At the PBEsol level, Ruddlesden-Popper strontium orthotitanate shows a lowest Γ-point phonon frequency excluding acoustic modes (imaginary reported as negative) of 114.1 cm⁻¹, a lattice thermal conductivity (κ_xx + κ_yy + κ_zz)/3 at 300 K of 5.480 W/m·K, an in-plane (⊥ c) lattice thermal conductivity at 300 K of 5.917 W/m·K, a lattice thermal conductivity κ_L along c at 300 K of 4.606 W/m·K and a κ_l,avg (300 K, no isotope scattering) of 5.498 W/m·K. Experiment gives Sr2TiO4 (I4/mmm) a thermal conductivity of 2.9 W/(m K) (film, 200 nm, along c, 295 K, time-domain thermoreflectance).
At the PET-OMat-S (machine-learned potential) level, NaZnGe (P4/nmm) shows a lowest Γ-point phonon frequency excluding acoustic modes (imaginary reported as negative) of 76.28 cm⁻¹.
According to r2SCAN, Sn2Ni (P-3m1) has a lowest Γ-point phonon frequency excluding acoustic modes (imaginary reported as negative) of 82.81 cm⁻¹.
According to PBEsol, TiVHf2N4 (I4/mmm) (remark: not the ground state) has a lowest Γ-point phonon frequency excluding acoustic modes (imaginary reported as negative) of 130.8 cm⁻¹.
At the LDA level, berndtite (tin disulfide) (P-3m1) (biaxial ε_∥ = -1%, (0001) plane) shows a lowest Γ-point phonon frequency excluding acoustic modes (imaginary reported as negative) of 209.3 cm⁻¹.
According to PBEsol, AlW2N (P6_3/mmc) has a lowest Γ-point phonon frequency excluding acoustic modes (imaginary reported as negative) of 15.91 cm⁻¹.
According to r2SCAN, RuCuTi2 (P4/mmm) (on the lattice of RuCuAl2) has a lowest Γ-point phonon frequency excluding acoustic modes (imaginary reported as negative) of 173.6 cm⁻¹, an ab-plane electron-phonon resistivity at 300 K of 48.89 μΩ·cm, a phonon-limited resistivity along the c axis at 300 K of 27.88 μΩ·cm, an electron-phonon coupling constant λ of 0.903 and an average distance an electron travels between collisions at 300 K of 3.429 nm.
At the PBEsol level, BiInAu (P4/nmm) shows a lowest Γ-point phonon frequency excluding acoustic modes (imaginary reported as negative) of 46.96 cm⁻¹.
At the optB88-vdW level, CaCN2 (R-3m) (on the lattice of CdCN2) shows a lowest Γ-point phonon frequency excluding acoustic modes (imaginary reported as negative) of 262.5 cm⁻¹.
According to PBEsol, magnesite (magnesium carbonate) (R-3c) (biaxial ε_∥ = +0.8%, (10-10) plane) has a lowest Γ-point phonon frequency excluding acoustic modes (imaginary reported as negative) of 206.8 cm⁻¹, a lattice thermal conductivity (κ_xx + κ_yy + κ_zz)/3 at 300 K of 14.57 W/m·K, an in-plane (⊥ c) lattice thermal conductivity at 300 K of 14.67 W/m·K, a lattice thermal conductivity κ_L along c at 300 K of 14.38 W/m·K and a κ_l,avg (300 K, no isotope scattering) of 14.88 W/m·K. Experimentally, unstrained MgCO3 (magnesite, R-3c) has a thermal conductivity of 5.83 W/(m K), a thermal conductivity of 5.82 W/(m K) (298 K, natural) and a thermal conductivity of 5.83 W/(m K) (polycrystal, 298 K).
According to PBEsol, RuWSi (F-43m) has a lowest Γ-point phonon frequency excluding acoustic modes (imaginary reported as negative) of 213.0 cm⁻¹.
At the PET-OMat-S (machine-learned potential) level, Li2YB2C (I4/mmm) shows a lowest Γ-point phonon frequency excluding acoustic modes (imaginary reported as negative) of 110.3 cm⁻¹.
At the PBEsol level, B20 iron monosilicide (pressure: 1.5 GPa) shows a lowest Γ-point phonon frequency excluding acoustic modes (imaginary reported as negative) of 214.1 cm⁻¹, a lattice thermal conductivity (κ_xx + κ_yy + κ_zz)/3 at 300 K of 24.42 W/m·K and a κ_l,avg (300 K, no isotope scattering) of 25.00 W/m·K. In experiments on FeSi (P213) at ambient pressure, the thermal conductivity is 10 W/(m K) (298 K).
According to PBEsol, HfNbC2 (P4/mmm) has a lowest Γ-point phonon frequency excluding acoustic modes (imaginary reported as negative) of 192.8 cm⁻¹, an ab-plane electron-phonon resistivity at 300 K of 21.28 μΩ·cm, a phonon-limited resistivity along the c axis at 300 K of 14.78 μΩ·cm, an electron-phonon coupling constant λ of 0.607 and an average distance an electron travels between collisions at 300 K of 5.965 nm.
At the PBEsol level, NbCoSn (F-43m) shows a lowest Γ-point phonon frequency excluding acoustic modes (imaginary reported as negative) of 212.8 cm⁻¹, a lattice thermal conductivity (κ_xx + κ_yy + κ_zz)/3 at 300 K of 20.45 W/m·K and a κ_l,avg (300 K, no isotope scattering) of 21.01 W/m·K. When NbCoSn (F-43m) is measured, the thermal conductivity is 10.8 W/(m K) (polycrystal, 95% dense, 295 K, less the electrons' part, laser flash).
At the GFN1-xTB (tight binding) level, TiS (titanium monosulfide) (P-6m2) shows a lowest Γ-point phonon frequency excluding acoustic modes (imaginary reported as negative) of 244.6 cm⁻¹.